According to r²SCAN, rhombohedral Al₅P₄Sb [R3m, No. 160] (ε_biax = +0.5% in the (0001) plane) has a length of lattice vector a of 3.982 Å, a length of lattice vector c of 48.64 Å, a mass density of 2.838 g/cm^3, an average nearest-neighbour interatomic distance of 2.394 Å, a smallest first-neighbour distance of antimony of 2.557 Å and a maximum distance from Sb to its first-shell neighbors of 2.652 Å.
According to r2SCAN+D3(BJ), the Al_Sn defect (next to 6 Se) in trigonal Sn₂Ge₂S₃Se₅ [P3m1, No. 156] (site fraction 1/6) has a length of lattice vector a of 3.615 Å, a length of lattice vector c of 24.40 Å, a doped-site bond distance d_avg, averaged over the 6 nearest neighbours of 2.550 Å and a relative change in volume per atom of -1.229 %.
According to optB88-vdW, monoclinic InBr₃ [C2/m, No. 12] has a length of lattice vector a of 6.792 Å, a b of 11.758 Å, a length of lattice vector c of 6.705 Å and a unit cell parameter beta of 109.27 °. Experimentally, it has a = 6.646, b = 11.641, c = 6.633 Å (diffraction, on the paper's own axes).
According to rVV10, trigonal Ba₃Bi₂TeO₉ [P3̄c1, No. 165] has a length of lattice vector a of 6.283 Å and a length of lattice vector c of 14.942 Å. In experiments on it, a = 6.183, c = 14.864 Å (diffraction).
At the HSE06 level, CdZn3S3Te [P3m1] (at 2 GPa) shows a length of lattice vector a of 4.001 Å, a length of lattice vector c of 13.16 Å, a mass density of 4.845 g/cm^3, an average nearest-neighbour interatomic distance of 2.393 Å, a smallest first-neighbour distance of sulfur of 2.307 Å and a maximum distance from S to its first-shell neighbors of 2.522 Å.
At the PBE+D3 level, CsCl-type LaAg shows a length of lattice vector a of 3.767 Å. As measured, LaAg (Pm-3m) has a = 3.79 Å (CsCl type).
According to HSE06, orthorhombic BAlAs₂ [Pmm2, No. 25] (ε_biax = -1.5% in the (001) plane) has a length of lattice vector a of 3.606 Å, a b of 11.19 Å, a length of lattice vector c of 5.221 Å, a mass density of 4.439 g/cm^3, an average nearest-neighbour interatomic distance of 2.182 Å and a smallest first-neighbour distance of arsenic of 2.083 Å.
According to PBE+D3, α-quartz GeO₂ [P3₁21, No. 152] has a length of lattice vector a of 4.993 Å and a length of lattice vector c of 5.724 Å. In the lab, GeO2 (P3121) shows a = 4.987, c = 5.652 Å (α-quartz type, 299 K).
According to PBEsol, rock-salt LaS [Fm-3m] has a length of lattice vector a of 5.804 Å. When LaS (Fm-3m) is measured, a = 5.84 Å (rock-salt).
According to r²SCAN, the Ga_Si defect (4-fold site) in rhombohedral Ge₂SiN₄ [R3m, No. 160] (site fraction 1/4) has a length of lattice vector a of 5.736 Å, a length of lattice vector c of 14.11 Å, a doped-site bond distance d_avg, averaged over the 4 nearest neighbours of 1.930 Å and a relative change in volume per atom of 2.255 %.
According to PBEsol, the Au_Ni defect (next to 12 Ni) in rhombohedral Fe₂Ni₅ [R3̄m, No. 166] (20% Au-doped) has a length of lattice vector a of 2.581 Å, a length of lattice vector c of 43.10 Å, a doped-site bond distance d_avg, averaged over the 12 nearest neighbours of 2.653 Å and a relative change in volume per atom of 11.90 %.
At the r2SCAN+D3(BJ) level, monoclinic ZrTiSe₄ [P2/m, No. 10] (ε_biax = -2% in the (001) plane) shows a length of lattice vector a of 5.966 Å, a b of 3.596 Å, a length of lattice vector c of 6.400 Å, a mass density of 5.503 g/cm^3, an average nearest-neighbour interatomic distance of 2.580 Å and a smallest first-neighbour distance of zirconium of 2.655 Å.
At the r²SCAN level, the Zn_Ga defect in hexagonal Nb₃GaC₂ [P6₃/mmc, No. 194] (site fraction 1/8) shows a length of lattice vector a of 3.126 Å, a length of lattice vector c of 18.94 Å, a doped-site bond distance d_avg, averaged over the 12 nearest neighbours of 2.984 Å and a relative change in volume per atom of 0.125 %.
At the r²SCAN level, tetragonal Sc₄Pt₃Zn [P4/mmm, No. 123] (ε_biax = +0.8% in the (001) plane) shows a length of lattice vector a of 3.362 Å, a length of lattice vector c of 12.77 Å, a mass density of 9.555 g/cm^3, an average nearest-neighbour interatomic distance of 2.854 Å, a smallest first-neighbour distance of scandium of 2.845 Å and a maximum distance from Sc to its first-shell neighbors of 3.362 Å.
At the r²SCAN level, the Ge_As defect in tetragonal In₄NPAs₂ [P4̄2m, No. 111] (site fraction 1/8) shows a length of lattice vector a of 5.752 Å, a length of lattice vector c of 5.831 Å, a doped-site bond distance d_avg, averaged over the 4 nearest neighbours of 2.610 Å and a relative change in volume per atom of 0.193 %.
At the r²SCAN level, monoclinic V₂InO₆ [C2/m, No. 12] (ε_biax = +0.75% in the (001) plane) shows a length of lattice vector a of 9.510 Å, a b of 3.592 Å, a length of lattice vector c of 6.733 Å, a mass density of 5.013 g/cm^3, an average nearest-neighbour interatomic distance of 1.819 Å and a smallest first-neighbour distance of indium of 2.153 Å.
According to r²SCAN, the Hf_Zr defect in cubic LiZrPdAl [F4̄3m, No. 216] (site fraction 1/8) has a length of lattice vector a of 6.334 Å, a doped-site bond distance d_avg, averaged over the 8 nearest neighbours of 2.732 Å and a relative change in volume per atom of -0.252 %.
At the PBE0 level, orthorhombic SrB₄O₇ [Pmn2₁, No. 31] shows a length of lattice vector a of 10.725 Å, a b of 4.423 Å and a length of lattice vector c of 4.231 Å. Experimentally, it has a = 10.711, b = 4.427, c = 4.235 Å (diffraction, on the paper's own axes).
According to r²SCAN, tetragonal Y₆Ru₄ZnCd [P4/mmm, No. 123] (at p = 3 GPa) has a length of lattice vector a of 3.405 Å, a length of lattice vector c of 42.44 Å, a mass density of 7.528 g/cm^3, an average nearest-neighbour interatomic distance of 2.940 Å, a smallest first-neighbour distance of ruthenium of 2.880 Å and a maximum distance from Ru to its first-shell neighbors of 2.963 Å.
At the r²SCAN level, monoclinic La₃Cu₂Zn₄ [C2/m, No. 12] shows a length of lattice vector a of 10.81 Å, a b of 4.505 Å, a length of lattice vector c of 8.690 Å, a mass density of 6.786 g/cm^3, an average nearest-neighbour interatomic distance of 2.785 Å and a conventional unit cell angle β of 111.4 °.
According to r²SCAN, tetragonal V₂Ru₄ZnSi [P4/nmm, No. 129] has a length of lattice vector a of 4.187 Å, a length of lattice vector c of 11.92 Å, a mass density of 9.533 g/cm^3, an average nearest-neighbour interatomic distance of 2.529 Å, a smallest first-neighbour distance of zinc of 2.588 Å and a maximum distance from Zn to its first-shell neighbors of 2.962 Å.
According to r²SCAN, rhombohedral InAl₃P₂As₂ [R3m, No. 160] has a length of lattice vector a of 4.019 Å and a length of lattice vector c of 78.77 Å.
At the r²SCAN level, tetragonal TiCoAuGa [I4̄m2, No. 119] (at p = 4 GPa) shows a length of lattice vector a of 3.985 Å, a length of lattice vector c of 7.146 Å, a mass density of 10.93 g/cm^3, an average nearest-neighbour interatomic distance of 2.676 Å and an avg. NN distance at the Au site (12 neighbors) of 2.723 Å.
At the optB86b-vdW level, hexagonal ReB₂ shows a length of lattice vector a of 2.905 Å and a length of lattice vector c of 7.495 Å. Experimentally, it has a = 2.9, c = 7.478 Å (hexagonal, powder).
At the rev-vdW-DF2 level, orthorhombic MgSnZn₂O₄ [Imm2, No. 44] shows a length of lattice vector a of 5.595 Å, a b of 5.596 Å, a length of lattice vector c of 8.443 Å, a mass density of 4.244 g/cm^3 and an average nearest-neighbour interatomic distance of 2.036 Å.
At the HSE06 level, monoclinic GeSi₃ [P2/m, No. 10] (ε_biax = -1.5% in the (010) plane) shows a length of lattice vector a of 6.295 Å, a b of 3.902 Å, a length of lattice vector c of 6.596 Å, a mass density of 3.216 g/cm^3, an average nearest-neighbour interatomic distance of 2.340 Å and a smallest first-neighbour distance of silicon of 2.309 Å.
According to PBEsol, tetragonal MnCo₄Al₅ [P4/mmm, No. 123] has a length of lattice vector a of 2.820 Å, a length of lattice vector c of 14.46 Å, a mass density of 6.150 g/cm^3 and an average nearest-neighbour interatomic distance of 2.453 Å.
According to PBEsol, tremolite Ca₂Mg₅Si₈O₂₂(OH)₂ has a length of lattice vector a of 9.875 Å, a b of 18.044 Å, a length of lattice vector c of 5.288 Å and a unit cell parameter beta of 104.62 °.
At the PBEsol level, monoclinic K₂Li₄LaAcAs₄ [C2/m, No. 12] shows a length of lattice vector a of 18.80 Å, a b of 4.462 Å, a length of lattice vector c of 7.734 Å, a mass density of 4.333 g/cm^3, an average nearest-neighbour interatomic distance of 2.799 Å and a conventional unit cell angle β of 114.3 °.
According to revPBE, perovskite CaSnO₃ has a length of lattice vector a of 5.783 Å, a b of 8.052 Å and a length of lattice vector c of 5.617 Å. When it is measured, a = 3.92 Å (perovskite, cubic or pseudocubic perovskite cell, on the paper's own axes).
At the r²SCAN level, tetragonal Ca₃YPt₄ [I4/mmm, No. 139] (+0.75% uniaxial strain parallel to [001]) shows a length of lattice vector a of 4.898 Å, a length of lattice vector c of 13.98 Å, a mass density of 9.796 g/cm^3, an average nearest-neighbour interatomic distance of 2.983 Å, a smallest first-neighbour distance of calcium of 2.968 Å and a maximum distance from Ca to its first-shell neighbors of 3.535 Å.
At the r²SCAN level, Ga3AlN4 [P3m1] (+0.8% uniaxial strain along [0001]) shows a length of lattice vector a of 3.162 Å, a length of lattice vector c of 20.75 Å, a mass density of 5.401 g/cm^3, an average nearest-neighbour interatomic distance of 1.928 Å, a smallest first-neighbour distance of aluminum of 1.898 Å and a maximum distance from Al to its first-shell neighbors of 1.916 Å.